DFT results

Q: What does r2SCAN give for eta-Mo3Co3N?
A: The maximum on-site magnetic moment is 1.96 Bohr magnetons, the volume magnetization μ_0M is 0.84 T, the magnitude of the spin polarisation of the Fermi-level density of states is 50 % and the magnetic energy difference ΔE = E_other − E_FM (lowest-energy other order) is 84 meV per magnetic atom.

Task: estimate the Boltzmann equation in PBEsol result for cubic Sc4Ga2O in Fd-3m, No. 227 (temperature: 300, grain: 20).
Answer: mean relative phonon linewidth at 300 K (BTE, PBEsol) 3.21 % and κ_C/(κ_P + κ_C) at T = 300 K (PBEsol phonon BTE) 17.35 %

Task: estimate the DD-RSH-CAM result for an O-site vacancy (VO) in high-temperature clinoenstatite (magnesium metasilicate) in C2/c, No. 15 (8f lattice site located at 0.12, 0.25, 0.16) (remark: further charges may be stable).
Answer: transition level ε(0/+2) measured from the VBM 5.36 eV and transition level ε(0/+2) measured down from the CBM 3.72 eV

Task: estimate the r2SCAN result for A15 Nb3Ge in Pm-3n.
Answer: energy cost of the most favourable interchange of two atoms of different species 0.58 eV

Task: estimate the HSE06 result for monoclinic Na2MgZrSe4 in P2/m, No. 10 (+0.5% (010) biaxial strain).
Answer: calculated minimum direct band gap 1.482 eV

Q: What does r2SCAN give for monoclinic La3Ag2Ga4 in C2/m, No. 12?
A: The average net Bader charge per La atom is 1.43 e, the average net Bader charge per Ag atom is -0.86 e and the average net Bader charge per Ga atom is -0.64 e.

Q: What does r2SCAN give for orthorhombic Ir2In2Ga in Ibam, No. 72?
A: The magnitude of C_Q(Ga) is 52.0 MHz and the position of the highest-frequency peak in the gallium NQR spectrum is 28.7 MHz.

Task: estimate the r2SCAN+U+rVV10 result for monoclinic TlFe2Cl8 in C2/m, No. 12.
Answer: energy offset ΔE to the next same-spin valence band 0.90 eV

Q: What does r2SCAN give for In4Al3P4As3 in R3m?
A: The lowest optical-branch frequency at the BZ center (negative for an imaginary mode) is 32.93 cm^-1, the direction-averaged lattice contribution to the thermal conductivity at 300 K is 21.89 W/(m·K), the 300 K lattice thermal conductivity (LTC) transverse to the c axis is 26.18 W/(m·K), the lattice thermal conductivity in the c direction at 300 K is 13.31 W/(m·K) and the Tr(κ_L)/3 at 300 K with zero isotopic mass variance is 21.95 W/(m·K).

Q: What does HSE06 + spin-orbit coupling give for monoclinic La2BiO5 in P2_1/c, No. 14?
A: The thermoelectric power of the undoped crystal at 300 K with density-of-states scattering is 34 uV/K, the thermoelectric power of the undoped crystal at 600 K with density-of-states scattering is 27 uV/K and the thermoelectric power of the undoped crystal at 900 K with density-of-states scattering is 14 uV/K.

Q: What does LAK give for TlPbI3 in Cmcm?
A: The volume per atom is 44.7 A^3/atom.
Experiment gives it a volume of 40.81 Å³/atom (diffraction).

Q: What does r2SCAN give for monoclinic ordered Na0.4K0.6Br in C2/m, No. 12 (cell parameters taken from Na2Tl3Br5) (remark: without LO-TO splitting)?
A: The top zone-centre optical mode is 150 cm^-1.